Calculations on Ti2AlCu (space group P4mm, tetragonal) with PET-OMat-S (machine-learned potential) yield a lowest ω_opt(Γ) (< 0 if imaginary) of 152.1 cm^-1. Calculations on lithium orthoniobate (space group P2/c, monoclinic) with r²SCAN yield a theoretical electronic band gap of 4.40 eV. With r²SCAN, we obtain for ScCuSi (space group P-6m2, hexagonal) a magnetization M of 0.00 Bohr magnetons per atom. With r²SCAN, we obtain for UNiAs2 (space group P4/nmm) a magnetization M of 0.00 Bohr magnetons per atom. With HSE06@PBE, we obtain for InAl2N3 (space group I-4m2, tetragonal) (-4.5% biaxial strain in the (001) plane) a theoretical min. direct gap of 2.964 eV. With r²SCAN, we obtain for TiWNi2Ir4 (space group Amm2, orthorhombic) a mass density of 17.15 g cm⁻³, a cohesion energy of 6.77 eV/atom and a total density of states (TDOS) at E_F of 0.58 per eV per atom. With PBEsol+D3, we obtain for cubic barium fluoride (at 8 GPa) a theoretical electronic band gap of 7.29 eV. As measured, BaF2 (Fm-3m) at ambient pressure has a band gap of 10.5 eV. Calculations on defect chalcopyrite cadmium gallium selenide with HSE06 yield a V/N of 26.4 Å3/atom. In the lab, CdGa2Se4 (I-4) shows a volume of 25.28 Å³/atom (diffraction).